Computed values

Be2CoCl6 (C2/c); r2SCAN+U shifted to the HSE06 gap; zero-frequency electronic refractive index 1.69; electronic contribution to the dielectric constant 2.86; real refractive index (589 nm) 1.71; Δn(λ → ∞) 0.009; birefringence at 589 nm 0.010; Abbe number 45
NiGaTeO6 (P-31c); r2SCAN+U shifted to the HSE06 gap; zero-frequency electronic refractive index 3.09; electronic contribution to the dielectric constant 9.57; Δn(λ → ∞) 2.006; birefringence at 589 nm 1.271; optical absorption edge at 1 μm⁻¹ (direct transitions only) 1.05 eV; computed onset–gap separation (E_onset − E_gap) 0.06 eV
BaLaCuO4 (I4mm); r2SCAN shifted to the HSE06 gap; zero-frequency electronic refractive index 2.76; electronic contribution to the dielectric constant 7.60; real refractive index (589 nm) 4.03; Δn(λ → ∞) 0.243; birefringence at 589 nm 1.273; optical absorption edge at 1 μm⁻¹ (direct transitions only) 1.93 eV
TiVO4 (Pmn21); r2SCAN+U shifted to the HSE06 gap; zero-frequency electronic refractive index 2.30; electronic contribution to the dielectric constant 5.28; real refractive index (589 nm) 2.42; Δn(λ → ∞) 0.153; birefringence at 589 nm 0.185; optical absorption edge at 1 μm⁻¹ (direct transitions only) 2.82 eV
KScS2 (P63/mmc); r2SCAN shifted to the HSE06 gap; zero-frequency electronic refractive index 2.25; electronic contribution to the dielectric constant 5.05; real refractive index (589 nm) 2.37; Δn(λ → ∞) 0.136; birefringence at 589 nm 0.181; Abbe number 13
K4NiO4 (P42/nmc); r2SCAN+U shifted to the HSE06 gap; zero-frequency electronic refractive index 1.88; electronic contribution to the dielectric constant 3.52; real refractive index (589 nm) 2.41; Δn(λ → ∞) 0.077; birefringence at 589 nm 0.749; optical absorption edge at 1 μm⁻¹ (direct transitions only) 2.18 eV
barium thiocyanate (C2/c); r2SCAN shifted to the HSE06 gap; zero-frequency electronic refractive index 1.87; electronic contribution to the dielectric constant 3.51; real refractive index (589 nm) 1.92; Δn(λ → ∞) 0.413; birefringence at 589 nm 0.460; Abbe number 24
dipotassium hexafluorostannate (P42/mnm); r2SCAN shifted to the HSE06 gap; zero-frequency electronic refractive index 1.36; electronic contribution to the dielectric constant 1.85; real refractive index (589 nm) 1.36; Δn(λ → ∞) 0.010; birefringence at 589 nm 0.010; Abbe number 94
tribarium diantimonide (P-3m1); r2SCAN+rVV10 shifted to the HSE06 gap; zero-frequency electronic refractive index 2.96; electronic contribution to the dielectric constant 8.75; real refractive index (589 nm) 3.25; Δn(λ → ∞) 0.111; birefringence at 589 nm 0.101; optical absorption edge at 1 μm⁻¹ (direct transitions only) 1.14 eV
ZnBeTe2 (I-42d); r2SCAN shifted to the HSE06 gap + SOC; zero-frequency electronic refractive index 2.68; electronic contribution to the dielectric constant 7.19; real refractive index (589 nm) 2.88; Δn(λ → ∞) 0.027; birefringence at 589 nm 0.035; optical absorption edge at 1 μm⁻¹ (direct transitions only) 3.17 eV
Cs2Th2S5 (Cmce); r2SCAN+rVV10 shifted to the HSE06 gap; zero-frequency electronic refractive index 2.37; electronic contribution to the dielectric constant 5.63; real refractive index (589 nm) 2.53; Δn(λ → ∞) 0.187; birefringence at 589 nm 0.259; optical absorption edge at 1 μm⁻¹ (direct transitions only) 3.05 eV
K2TlInTe4 (I-42m); r2SCAN+rVV10 shifted to the HSE06 gap; zero-frequency electronic refractive index 2.88; electronic contribution to the dielectric constant 8.32; real refractive index (589 nm) 4.05; Δn(λ → ∞) 0.373; birefringence at 589 nm 0.275; optical absorption edge at 1 μm⁻¹ (direct transitions only) 1.89 eV
CsRbRuO4 (P21/m); r2SCAN shifted to the HSE06 gap; zero-frequency electronic refractive index 1.85; electronic contribution to the dielectric constant 3.41; real refractive index (589 nm) 1.91; Δn(λ → ∞) 0.053; birefringence at 589 nm 0.067; optical absorption edge at 1 μm⁻¹ (direct transitions only) 2.77 eV
K2Ag4S3 (C2/m); r2SCAN shifted to the HSE06 gap; zero-frequency electronic refractive index 2.55; electronic contribution to the dielectric constant 6.49; real refractive index (589 nm) 2.71; Δn(λ → ∞) 0.229; birefringence at 589 nm 0.275; optical absorption edge at 1 μm⁻¹ (direct transitions only) 0.91 eV
Li3Np2TiS6 (C2/m); r2SCAN shifted to the HSE06 gap; zero-frequency electronic refractive index 3.05; electronic contribution to the dielectric constant 9.33; real refractive index (589 nm) 2.03; Δn(λ → ∞) 1.330; birefringence at 589 nm 1.633; optical absorption edge at 1 μm⁻¹ (direct transitions only) 1.28 eV
C11H15NO4 (P21); r2SCAN+rVV10 shifted to the HSE06 gap; zero-frequency electronic refractive index 1.68; electronic contribution to the dielectric constant 2.83; real refractive index (589 nm) 1.72; Δn(λ → ∞) 0.136; birefringence at 589 nm 0.156; Abbe number 26
C15H19N (P-1); r2SCAN+rVV10 shifted to the HSE06 gap; zero-frequency electronic refractive index 1.71; electronic contribution to the dielectric constant 2.91; real refractive index (589 nm) 1.74; Δn(λ → ∞) 0.213; birefringence at 589 nm 0.238; Abbe number 34
Ca2GeAs2 (P21/c); r2SCAN shifted to the HSE06 gap; zero-frequency electronic refractive index 3.50; electronic contribution to the dielectric constant 12.3; real refractive index (589 nm) 3.61; Δn(λ → ∞) 0.266; birefringence at 589 nm 1.430; optical absorption edge at 1 μm⁻¹ (direct transitions only) 1.19 eV
Rb2AcPuO6 (Fm-3m); r2SCAN shifted to the HSE06 gap; zero-frequency electronic refractive index 2.08; electronic contribution to the dielectric constant 4.32; real refractive index (589 nm) 2.18; Abbe number 13; optical absorption edge at 1 μm⁻¹ (direct transitions only) 3.42 eV; computed onset–gap separation (E_onset − E_gap) 0.24 eV
NaAlP2S6 (Fdd2); r2SCAN shifted to the HSE06 gap; zero-frequency electronic refractive index 2.16; electronic contribution to the dielectric constant 4.66; real refractive index (589 nm) 2.24; Δn(λ → ∞) 0.188; birefringence at 589 nm 0.217; Abbe number 20
Rb2Co2PdS4 (C2/m); r2SCAN shifted to the HSE06 gap; zero-frequency electronic refractive index 2.48; electronic contribution to the dielectric constant 6.13; real refractive index (589 nm) 2.89; Δn(λ → ∞) 0.347; birefringence at 589 nm 0.659; optical absorption edge at 1 μm⁻¹ (direct transitions only) 2.27 eV
Rb2CuPu3O12 (P-1); r2SCAN shifted to the HSE06 gap; zero-frequency electronic refractive index 2.16; electronic contribution to the dielectric constant 4.65; real refractive index (589 nm) 2.34; Δn(λ → ∞) 0.206; birefringence at 589 nm 0.345; optical absorption edge at 1 μm⁻¹ (direct transitions only) 2.48 eV
MgHg2Se3 (Imm2); r2SCAN+rVV10 shifted to the HSE06 gap; zero-frequency electronic refractive index 2.75; electronic contribution to the dielectric constant 7.59; real refractive index (589 nm) 2.91; Δn(λ → ∞) 0.068; birefringence at 589 nm 0.077; optical absorption edge at 1 μm⁻¹ (direct transitions only) 1.03 eV
RbCoHfS3 (P21/m); r2SCAN shifted to the HSE06 gap; zero-frequency electronic refractive index 2.60; electronic contribution to the dielectric constant 6.77; real refractive index (589 nm) 2.64; Δn(λ → ∞) 0.573; birefringence at 589 nm 0.622; optical absorption edge at 1 μm⁻¹ (direct transitions only) 1.36 eV
C10H26Co3N4O20P4 (P-1); r2SCAN+U+rVV10 shifted to the HSE06 gap; zero-frequency electronic refractive index 1.67; electronic contribution to the dielectric constant 2.80; real refractive index (589 nm) 1.69; Δn(λ → ∞) 0.101; birefringence at 589 nm 0.109; Abbe number 51
C8H10CuN4O6 (P-1); r2SCAN+rVV10 shifted to the HSE06 gap; zero-frequency electronic refractive index 1.73; electronic contribution to the dielectric constant 3.00; real refractive index (589 nm) 1.77; Δn(λ → ∞) 0.387; birefringence at 589 nm 0.436; Abbe number 25
BiInGa2S6 (C2/c); r2SCAN shifted to the HSE06 gap; zero-frequency electronic refractive index 2.71; electronic contribution to the dielectric constant 7.32; real refractive index (589 nm) 2.98; Δn(λ → ∞) 0.072; birefringence at 589 nm 0.083; optical absorption edge at 1 μm⁻¹ (direct transitions only) 2.61 eV
K4SeS (R-3m); r2SCAN+rVV10 shifted to the HSE06 gap; zero-frequency electronic refractive index 1.78; electronic contribution to the dielectric constant 3.18; real refractive index (589 nm) 1.86; Δn(λ → ∞) 0.001; birefringence at 589 nm 0.001; Abbe number 13
beryl (Be3Al2Si6O18); r2SCAN shifted to the HSE06 gap; zero-frequency electronic refractive index 1.54; electronic contribution to the dielectric constant 2.36; real refractive index (589 nm) 1.54; Δn(λ → ∞) 0.003; birefringence at 589 nm 0.003; Abbe number 91; vs expt.: refractive index = 1.58 (beryl, at 589.3 nm, emerald), size of the birefringence = 0.003 (at 589 nm, optically negative, refractometer)
yttrium oxide fluoride (P21/c); r2SCAN shifted to the HSE06 gap; zero-frequency electronic refractive index 1.73; electronic contribution to the dielectric constant 2.98; real refractive index (589 nm) 1.74; Δn(λ → ∞) 0.062; birefringence at 589 nm 0.066; Abbe number 58; vs expt.: YOF (orthorhombic): refractive index = 1.76 (at 589 nm)
Al5Sb3Te3 (Pmm2); r2SCAN+rVV10 shifted to the HSE06 gap; zero-frequency electronic refractive index 2.90; electronic contribution to the dielectric constant 8.38; real refractive index (589 nm) 3.25; Δn(λ → ∞) 0.042; birefringence at 589 nm 0.067; optical absorption edge at 1 μm⁻¹ (direct transitions only) 2.27 eV
potassium magnesium orthovanadate (R-3); r2SCAN shifted to the HSE06 gap; zero-frequency electronic refractive index 1.77; electronic contribution to the dielectric constant 3.13; real refractive index (589 nm) 1.81; Δn(λ → ∞) 0.039; birefringence at 589 nm 0.043; Abbe number 30